r²SCAN+rVV10 run on Ca1 Cl6 Rb2 Sr1 in P2_1/c, no. 14 finished: principal component of the electric field gradient at the rubidium site = -1.65 ×10²¹ V/m², (Vxx − Vyy)/Vzz at the Rb site = 0.09, size of the Rb NMR quadrupolar coupling CQ = 5.33 MHz, position of the highest-frequency peak in the rubidium NQR spectrum = 2.67 MHz, principal component of the electric field gradient at the strontium site = 0.54 ×10²¹ V/m², (Vxx − Vyy)/Vzz at the Sr site = 0.66
r2SCAN meta-GGA run on half-Heusler MgCuBi finished: λe-ph = 0.17, partial λ of the lowest three phonon branches relative to λ_tot = 66 %, superconducting critical temperature Tc = 0.00 K, Tc (anisotropic) = 0.00 K, phonon-enhanced Sommerfeld coefficient = 1.2 mJ/(K² mol of formula units), N(EF) for both spins = 0.15 per eV per atom
DFT (PBE) run on monoclinic ZnWO4 finished: effective isotropic shear modulus μ = 40.0 GPa, polycrystalline elastic modulus E = 109 GPa, isotropic transverse contraction ratio = 0.360, second-order elastic constant C11 = 208 GPa, second-order elastic constant C12 = 82.1 GPa, second-order elastic constant C13 = 108 GPa
r²SCAN+rVV10 run on MoPt in Pmma finished: modulus of rigidity = 155 GPa, Young's modulus (Y) = 398 GPa
PET-OMat-S (machine-learned potential) run on Co2 Fe13 in C2/m, no. 12 finished: VRH shear modulus G = 85.08 GPa, isotropic Young's modulus in the Voigt–Reuss–Hill (VRH) scheme = 214.0 GPa, VRH Poisson's ratio = 0.258, longitudinal acoustic velocity (polycrystalline average) = 5.665 km s⁻¹, S-wave velocity of the polycrystalline material = 3.236 km s⁻¹, Debye temperature derived from elastic moduli = 474.3 K
r²SCAN+U run on O6 Pu1 Rb1 Se1 in P1, no. 1 finished: E above hull = 205 meV/atom, density ρ = 4.73 g/cm^3
r2SCAN meta-GGA run on Mg1 Mo1 O6 Sr2 in I4/m, no. 87 finished: principal component of the electric field gradient at the strontium site = -3.39 ×10²¹ V/m², (Vxx − Vyy)/Vzz at the Sr site = 0.00, size of the Sr NMR quadrupolar coupling CQ = 25.0 MHz, position of the highest-frequency peak in the strontium NQR spectrum = 4.17 MHz, principal component of the electric field gradient at the magnesium site = 0.091 ×10²¹ V/m², (Vxx − Vyy)/Vzz at the Mg site = 0.02
r2SCAN meta-GGA run on La7 N2 Sn3 in Cmmm, no. 65 finished: ωp = 2.66 eV, root-mean-square Fermi velocity = 3.66 ×10⁵ m/s, ρ0 × λ = 26.3 ×10⁻¹⁶ Ω m², lowest Drude plasma frequency = 2.20 eV, max. plasma freq. = 2.93 eV, ρλ product along the best axis = 22.4 ×10⁻¹⁶ Ω m²
rVV10 run on MnC18N5H16O4 in P-1, no. 2 finished: volume = 9.5 A^3/atom [expt.: volume = 9.96 Å³/atom (296 K, diffraction)]
r2SCAN meta-GGA run on Ba2Pd6SnAs in R-3m finished: volume = 23.0 A^3/atom
r²SCAN+rVV10 run on C6H15ClN2S in P-1, no. 2 finished: mn* at 10° to the bc-plane normal = 5.0 m_e, conduction-band effective mass 13° off the ac-plane normal = 12 m_e, effective electron mass at 10° to the c direction = 18 m_e
r2SCAN meta-GGA run on Ga1 Rh2 Sb1 Ta2 in I-42d, no. 122 finished: E above hull = 21 meV/atom, atomization energy per atom = 5.92 eV/atom, density ρ = 11.35 g/cm^3, formation enthalpy with spin-orbit coupling = -0.556 eV/atom
rVV10 run on S1 Se2 Te1 Ti2 in P3m1, no. 156 finished: min. optical phonon freq. at Γ (imag. as negative) = 27.12 cm^-1
r²SCAN+rVV10 run on Cr5 K1 Te8 in C2/m, no. 12 finished: (ρλ)_max (worst transport axis) = 220 ×10⁻¹⁶ Ω m², spin polarisation of the current = 99 %
HISS run on Pt2 Si2 Zn1 in C2/m, no. 12 finished: mean density of states in a window of roughly ±0.4 eV centred on EF = 0.193 states/eV per atom
HSE06 hybrid DFT run on α-cristobalite SiO2(101) surface in P4_12_12, no. 92, 8.2 Å film finished: specific surface energy = 1.16 J/m² [expt.: SiO2 (amorphous): mean surface energy = 0.27 J/m² (surface enthalpy)]